DFT results

compound & space group & system & theory & result & experiment \\
\hline
ordered NbAs$_{1.5}$P$_{0.5}$ & Cm, no. 8 & - & DFT (PBEsol) & average linear CTE at 300 K 6.386 ×10⁻⁶ K⁻¹; Grüneisen γ(300 K) 1.270; constant-pressure heat capacity (Cp) at 300 K 68.40 J/(mol K); entropy at 298.15 K 79.77 J/(mol K) & - \\
SrPdN & P4$_2$/mmc, no. 131 & - & PET-MAD, harmonic, at constant volume, on a structure that the potential relaxed and DFT didn't & MLIP harmonic C$_V$(298 K) 64.2 J/(mol K) & - \\
rock-salt zirconium monoarsenide (ZrAs) & - & at: L & PBEsol, harmonic & ratio of upper to lower edge frequency of the lowest phonon band gap (PBEsol, 1 if no gap) 1.41; E$_{ZPE}$ from PBEsol phonons 30.3 meV/atom; S$_{vib}$ (298 K, PBEsol) 68.4 J/(mol K); harmonic C$_v$(298 K) from PBEsol 47.0 J/(mol K); lowest phonon frequency at the L point (PBEsol, imaginary modes shown as negative) 69 cm⁻¹ & - \\
MgCrF$_6$ & R-3, no. 148 & - & harmonic phonons (r2SCAN+U, with PBE+U's Born charges) & centroid of the r2SCAN+U phonon DOS 326 cm⁻¹; highest r2SCAN+U phonon frequency 729 cm⁻¹; E$_{ZPE}$ (r²SCAN+U) 60.6 meV/atom; harmonic isochoric heat capacity at 298 K from r2SCAN with a Hubbard U correction 159.2 J/(mol K) & - \\
TiMo & Pm-3m, no. 221 & - & DFT (PBEsol) & average linear CTE at 300 K 8.895 ×10⁻⁶ K⁻¹; Grüneisen γ(300 K) 1.852; constant-pressure heat capacity (Cp) at 300 K 49.90 J/(mol K); entropy at 298.15 K 68.54 J/(mol K) & - \\
NaSn$_2$Sb$_2$ & R-3m, no. 166 & - & r2SCAN+rVV10, harmonic & ω$_{upper}$/ω$_{lower}$ of the lowest phonon gap (r2SCAN, 1 if none) 1.41; zero-point vibrational energy (ZPVE) from the r2SCAN meta-GGA 19.1 meV/atom; r2SCAN phonon entropy S$_{ph}$(298 K) 236.5 J/(mol K) & - \\
rhombohedral barium metatitanate (BaTiO3) & R3m, no. 160 & - & r2SCAN, harmonic, at constant volume & lattice specific heat at 298 K in the harmonic approximation (r2SCAN) 100.0 J/(mol K) & BaTiO3 (P4mm): heat capacity 102.5 J/(mol K) (298 K) \\
rock-salt calcium monosulfide (CaS) & Fm-3m, no. 225 & - & DFT (PBEsol) & average linear CTE at 300 K 13.49 ×10⁻⁶ K⁻¹; Grüneisen γ(300 K) 1.463; constant-pressure heat capacity (Cp) at 300 K 46.80 J/(mol K); entropy at 298.15 K 55.82 J/(mol K) & linear thermal expansion coefficient 17 10⁻⁶/K (rock salt, 298 K), heat capacity 47.4 J/(mol K) (300 K), standard entropy 56.5 J/(mol K) (B1, 298 K) \\
α-hafnium metal (Hf) & - & - & PET-OMAD-S (machine-learned potential) & average linear CTE at 300 K 7.997 ×10⁻⁶ K⁻¹; Grüneisen γ(300 K) 1.214; constant-pressure heat capacity (Cp) at 300 K 24.70 J/(mol K); entropy at 298.15 K 45.81 J/(mol K) & linear thermal expansion coefficient 6 10⁻⁶/K (hexagonal), Grüneisen parameter 1, heat capacity 26.1 J/(mol K) (α, hcp, 298 to 373 K), standard entropy 43.6 J/(mol K) (298.15 K, evaluated compilation) \\
Ti4NbC4N & R-3m & - & a learned potential, harmonic, at constant volume, on a structure that the potential relaxed and DFT didn't & MLIP harmonic C$_V$(298 K) 172 J/(mol K) & - \\
TaPtSi & Pnma, no. 62 & element: Pt & PBEsol, harmonic & ratio of upper to lower edge frequency of the lowest phonon band gap (PBEsol, 1 if no gap) 1.97; E$_{ZPE}$ from PBEsol phonons 36.8 meV/atom; S$_{vib}$ (298 K, PBEsol) 97.8 J/(mol K); average Pt vibrational frequency (PBEsol) 116 cm⁻¹; mean force constant of Pt (PBEsol) 195 N/m; PBEsol rms displacement of Pt along one axis at 0 K 0.0298 angstrom & - \\
MoZn$_9$ & R3m, no. 160 & - & a learned potential, quasi-harmonic to first order, at constant pressure, on a structure that the potential relaxed and DFT didn't & C$_p$ at 300 K (MLIP) 249 J/(mol K) & - \\
ordered Hg$_{0.5}$Cd$_{0.5}$O & Cm, no. 8 & - & PET-MAD, harmonic (on a structure that the potential relaxed and DFT didn't) & MLIP ratio of the top to the bottom of the first phonon gap (1 if gapless) 1.05; E$_{ZP}$ (ML potential) 45.3 meV/atom; S$_{vib}$ (298 K, MLIP) 62.6 J/(mol K); MLIP harmonic C$_V$(298 K) 42.8 J/(mol K) & - \\
mercury diiodate (Hg(IO3)2) & P3, no. 143 & - & PET-MAD, harmonic (on a structure that the potential relaxed and DFT didn't) & MLIP ratio of the top to the bottom of the first phonon gap (1 if gapless) 1.06; E$_{ZP}$ (ML potential) 57.5 meV/atom; S$_{vib}$ (298 K, MLIP) 242.1 J/(mol K); MLIP harmonic C$_V$(298 K) 179.1 J/(mol K) & - \\
lithium fluoride (LiF) & - & - & DFT (PBEsol) & average linear CTE at 300 K 30.93 ×10⁻⁶ K⁻¹; Grüneisen γ(300 K) 1.658; constant-pressure heat capacity (Cp) at 300 K 42.14 J/(mol K); entropy at 298.15 K 34.98 J/(mol K) & linear thermal expansion coefficient 37 10⁻⁶/K (273 to 373 K), Grüneisen parameter 1.58 (283 K), heat capacity 9.67 cal/(mol K) (273 to 293 K, mean over range), standard entropy 36 J/(mol K) (cubic) \\
magnesium monoxide (MgO) & - & 4.5 GPa & DFT (PBEsol) & average linear CTE at 300 K 9.464 ×10⁻⁶ K⁻¹; Grüneisen γ(300 K) 1.502; constant-pressure heat capacity (Cp) at 300 K 37.00 J/(mol K); entropy at 298.15 K 26.40 J/(mol K) & MgO (Fm-3m) at ambient pressure: linear thermal expansion coefficient 13.5 10⁻⁶/K (approximate), heat capacity 37.15 J/(mol K) (single crystal, 298 K, macrocrystal), standard entropy 27 J/(mol K) (298.15 K, evaluated compilation); MgO (rock salt, Fm-3m) at ambient pressure: Grüneisen parameter 1.5 \\